Computed values

r2SCAN meta-GGA predicts that wolframite-type gallium tantalate (GaTaO4) has a 300 K volume of 10.69 Å³ per atom, a mass density at 300 K of 8.15 g/cm3, a bulk modulus K0 in the static approximation of 222 GPa, a bulk modulus K at T = 0 K of 217 GPa, a bulk modulus K at T = 300 K of 215 GPa and a Cp at 300 K of 111.6 J/(mol K).
PBEsol+DMFT predicts that Y₄PdAu₂Zn (space group R-3m) has a Sommerfeld coefficient of 9.560 mJ/(mol K²).
r2SCAN+U predicts that AgFeV₂O₇ (space group P-1) has a heat capacity at constant volume (50 K) of 45 J/(mol K), a heat capacity at constant volume (100 K) of 101 J/(mol K), a heat capacity at constant volume (200 K) of 172 J/(mol K), a heat capacity at constant volume (298 K) of 207 J/(mol K), a heat capacity at constant volume (600 K) of 251 J/(mol K) and a heat capacity at constant volume (1000 K) of 265 J/(mol K).
PBEsol+DMFT gives ZrPd₂Au (space group I4/mmm) a Sommerfeld coefficient of 3.168 mJ/(mol K²).
PET-OMAD-S (machine-learned potential) predicts that tantalum diboride (TaB2) (space group R-3m) has a lowest zone-center optical phonon frequency (negative if imaginary) of 330.0 1/cm, a directionally averaged linear coefficient of thermal expansion (CTE) at 300 K of 4.603 ×10⁻⁶ K⁻¹, a CTE perpendicular to c at 300 K of 4.275 ×10⁻⁶ K⁻¹, a linear thermal expansion coefficient parallel to the c axis at 300 K of 5.260 ×10⁻⁶ K⁻¹, a Grüneisen γ(300 K) of 1.163 and a Cp at 300 K of 51.45 J/(mol K). Experimentally, TaB2 (AlB2 type, P6/mmm) has a heat capacity of 48.12 J/(mol K). Experimentally, TaB2 (P6/mmm) has a linear thermal expansion coefficient of 8.2 10⁻⁶/K (300 to 1300 K), a linear thermal expansion coefficient of 5.85 10⁻⁶/K (polycrystal, in the basal plane, 298 to 1023 K, high-temperature X-ray diffraction) and a linear thermal expansion coefficient of 7.14 10⁻⁶/K (polycrystal, along c, 298 to 1023 K, high-temperature X-ray diffraction).
r2SCAN meta-GGA gives BaPd3AsP (space group Cmcm) a convex hull distance ΔE_hull of 83 meV atom⁻¹, a cohesive energy of 4.16 eV per atom, a total DOS at the Fermi energy of 0.43 per eV per atom, a Sommerfeld parameter γ from the bare DOS at EF of 6.12 mJ/(mol K²) and a mass density of 7.12 g/cm3.
DFT (PBEsol) gives Ga2NAs (space group R3m) a S at 298.15 K of 108.88 J/(mol K).
r2SCAN meta-GGA gives Hf₂CoIr (space group Fm-3m) a convex hull distance ΔE_hull of 0.0 meV atom⁻¹, a cohesive energy of 6.89 eV per atom, a total DOS at the Fermi energy of 0.29 per eV per atom, a Sommerfeld parameter γ from the bare DOS at EF of 2.72 mJ/(mol K²), a mass density of 15.02 g/cm3 and a ΔEf with SOC of -0.757 eV per atom.